First-principles data

tetragonal Cl8 S9 Ta4 (I4mm, no. 107) / r2SCAN+rVV10 / tantalum electric field gradient (V_zz) -7.16 ×10²¹ V/m² / EFG asymmetry (Ta) 0.95 / absolute value of eQV_zz/h at the tantalum nucleus 549 MHz / highest zero-field quadrupole resonance frequency of the Ta nuclei 106 MHz
orthorhombic Ge2 Pt1 Rh1 (Pmn2_1, no. 31) / r²SCAN / interband ε_2 at 3 eV 17 / interband ε_2 at 5 eV 12
tetragonal Ca1 Co2 Si2 (P4/nmm, no. 129) / r²SCAN / total magnetic moment per atom 0.0 μB/atom
cubic Bi1 Rh1 Se1 (P2_13, no. 198), in the unit cell of RhSbSe / PET-MAD-S 1.6 (machine-learned potential) / lowest Γ-point phonon frequency excluding acoustic modes (imaginary reported as negative) 78.56 1/cm
monoclinic O7 W2 Y2 (C2/m, no. 12) / HSE / high-frequency dielectric constant ε_∞ 6.17 / real part of the refractive index 2.48 / linear birefringence 0.133 / normal-incidence reflectivity from ε_∞ 0.181 / electronic polarizability α_e 20.7 Å³ per formula unit
C15H12CoN6O3 (P-1) / r2SCAN+rVV10 / effective mass of electrons 21.00 mₑ
cubic Al1 Co2 Mo1 (Fm-3m, no. 225), up-up-down-down antiferromagnetic order / r²SCAN / total magnetic moment per atom 0.0 μB/atom
triclinic Bi1 Nb1 O6 Ti1 (P1, no. 1) / r²SCAN / electron effective mass along a direction 3° from [10−1] 0.76 mₑ / effective electron mass at 13° to the b* axis 2.0 mₑ / electron effective mass along a direction 24° from [101] 28 mₑ
Pt2Ge3 (Pnma) / r2SCAN + spin-orbit coupling (remark: The undoped crystal's own electrons and holes change the coefficient by 10 μV/K or more up to 10²¹ per cm³ at 300 K, up to 10²¹ at 600 K and up to 10²¹ at 900 K, and the second set's often at heavier doping and lower temperature too. Those values, of which some even have their sign reversed, hang on the overlap, and on giving electrons and holes the same relaxation time) / σ_cc/τ at zero doping and T = 300 K 290 ×10¹⁸ per Ω m s / σ_cc/τ at zero doping and T = 600 K 290 ×10¹⁸ per Ω m s / σ_cc/τ at zero doping and T = 900 K 290 ×10¹⁸ per Ω m s
Ni4CuAl2 (P21/m) / r²SCAN / CIELAB lightness L* 81 / CIELAB a* -1 / color parameter b* 6 / C* (CIELAB color) 6
monoclinic Ir1 Te6 Ti2 (C2/m, no. 12) / r2SCAN+rVV10 / per-atom electron population of the occupied Te(5p) states 4.3 / occupied Te 5p band center relative to the Fermi level -3.07 eV
FeZn5 (Cmmm) / r²SCAN / max. atomic-sphere spin moment m_s 2.55 μB
rhombohedral F1 N1 Th1 (R-3m, no. 166) / r²SCAN / conduction-band density-of-states effective mass 4.8 mₑ / conduction band effective density of states N_c at 300 K 2.6e+20 cm^-3 / energy separation to the next conduction band 1.00 eV / effective mass of a hole (m*_h) 1.1 mₑ / hole DOS mass m_dh 4.4 mₑ / effective density of states at the valence band edge at 300 K 2.3e+20 cm^-3
triclinic In1 O5 P1 V1 (P-1, no. 2), T = 300 K / r2SCAN+U / a-axis phonon thermal conductivity κ_ph 5.5 W/(m·K) / lattice thermal conductivity along the b axis 6.5 W/(m·K) / lattice thermal conductivity along [001] 4.7 W/(m·K)
LaAgZn2 (Pnma), (001) surface, 5.1 Å film / PET-OMAD-S (machine-learned potential) / γ_surf 0.9 J/m²
triclinic C18H18AuN6NaO2S6 (P-1, no. 2) / r2SCAN+rVV10 / E_above_hull 202 meV/atom / energy of cohesion 4.72 eV/atom / crystallographic density D_x 2.07 g/cm³ / formation energy with SOC -0.126 eV/atom
trigonal Br6 K1 Pb1 V1 (P-31c, no. 163) / r2SCAN+U+rVV10 / formation enthalpy -1.2 eV/atom
orthorhombic Mg2 N3 P1 (Cmc2_1, no. 36), Nd-for-Mg substitution / r2SCAN with HSE06 band edges (remark: 4f levels left out) / charge-state transition level (0/+) referenced to the VBM 4.03 eV / donor ionization energy (0/+) 1.03 eV / acceptor ionization energy (−/0) 4.10 eV / charge-state transition level (−/0) under the CBM 0.96 eV / charge-state transition level (3−/−) referenced to the VBM 4.93 eV / charge-state transition level (3−/−) under the CBM 0.13 eV
(100)-oriented monoclinic Ni2 Pt1 surface (C2/m, no. 12), 7.7 Å slab / MACE-MPA-0 (machine-learned potential) / γ_surf 2.3 J/m²
orthorhombic Co1 Ni2 Y2 (Immm, no. 71) / r²SCAN / mean atomic volume 18 A^3/atom
tetragonal Ba2 Mg1 Sr1 (P4/mmm, no. 123), in the unit cell of Ba2SrZn / HSE12s (remark: doubtful) / avg. Fermi velocity v_F 2.010 10⁵ m/s
orthorhombic Ir1 Si1 Y2 (Amm2, no. 38), -2% axial strain in the [001] direction / r²SCAN / lowest Γ-point phonon frequency excluding acoustic modes (imaginary reported as negative) 88.76 1/cm
LiAgCaPbBr6 (R3) / GGA-PBEsol / Hill shear modulus 7.45 GPa / Young's modulus (Voigt–Reuss–Hill average) 20.46 GPa / C11 36.62 GPa / C12 22.94 GPa / C13 22.05 GPa / C33 34.86 GPa
Pb2SSe (P3m1) / r²SCAN / calculated minimum direct band gap 1.560 eV; vs experiment: PbS0.5Se0.5 (alloy, Fm-3m): band gap 0.33 eV (300 K)